Task: estimate the DFT (r2SCAN) result for La₅Ir₂O₁₂ (No. 12).
Answer: volume 15 Å3/atom

Task: estimate the DFT (r2SCAN) result for CsV₂SbO₈ (No. 147).
Answer: volume 17 Å3/atom

Task: estimate the r2SCANh result for TlGaTe2 (I4/mcm).
Answer: volume 32 Å3/atom
In the lab, it shows a volume of 30.48 Å³/atom (diffraction).

Q: What does DFT (r2SCAN) give for Sr₄HgPb₂ (No. 166)?
A: The volume is 38 Å3/atom.

Task: estimate the r2SCAN+rVV10 result for TlNbI3Br2Cl (P1).
Answer: volume 37 Å3/atom

Task: estimate the PET-MAD-S 1.6 (machine-learned potential) result for NaYOsH₆ (No. 216).
Answer: volume 10 Å3/atom

Q: What does DFT (r2SCAN) give for TaRu2 (P6422)?
A: The volume is 15 Å3/atom.

Task: estimate the DFT (r2SCAN) result for Ta5Mn24 (I-43m).
Answer: volume 14 Å3/atom

Task: estimate the r2SCAN+rVV10 result for C₁₀H₁₀Br₂Cl₄CuN₂ (No. 2).
Answer: volume 14 Å3/atom

Q: What does PET-OMAD-S (machine-learned potential) give for ilmenite CdTiO₃ (No. 148)?
A: The volume is 12 Å3/atom.
In experiments on it, the volume is 11.85 Å³/atom (diffraction).

Task: estimate the BEEF-vdW result for CaGe₃S₄ (No. 6) (-1.2% biaxial strain parallel to (010)).
Answer: volume 22 Å3/atom

Q: What does DFT-PBEsol give for CaScIrPt (Amm2)?
A: The volume is 19 Å3/atom.

Q: What does PET-OMAD-S (machine-learned potential) give for Sn2HfSiO8 (Cmm2)?
A: The volume is 11 Å3/atom.

Task: estimate the hybrid DFT (HSE06) result for PbGaAlTe₄ (No. 125).
Answer: volume 32 Å3/atom

Q: What does hybrid DFT (HSE06) give for LaSeO (Cmce)?
A: The volume is 21 Å3/atom.

Task: estimate the r2SCAN+rVV10 result for C₁₁H₉F₂N₃O₂ (No. 4).
Answer: volume 10 Å3/atom

Q: What does BEEF-vdW give for Sr2N2H (C2/c)?
A: The volume is 19 Å3/atom.

Q: What does r2SCAN+rVV10 give for Cs₃Ho₂ScTe₆ (No. 12)?
A: The volume is 37 Å3/atom.

Q: What does DFT (r2SCAN) give for Zr₄InGeC₂ (No. 187)?
A: The volume is 17 Å3/atom.

Task: estimate the MACE-MPA-0 (machine-learned potential) result for MoWAu₁₀ (No. 12).
Answer: volume 18 Å3/atom

Q: What does DFT (r2SCAN) give for A-type Y₂O₃ (No. 164)?
A: The volume is 14 Å3/atom.
Measurements on Y2O3 (Ia-3) find a volume of 14.87 Å³/atom (diffraction).

Q: What does DFT (r2SCAN) give for Sc₂SbO₂ (No. 139)?
A: The volume is 17 Å3/atom.

Q: What does DFT (r2SCAN) give for YNiHfN₃ (No. 12)?
A: The volume is 11 Å3/atom.

Q: What does DFT (r2SCAN) give for Pa₂PuO₇ (No. 166)?
A: The volume is 13 Å3/atom.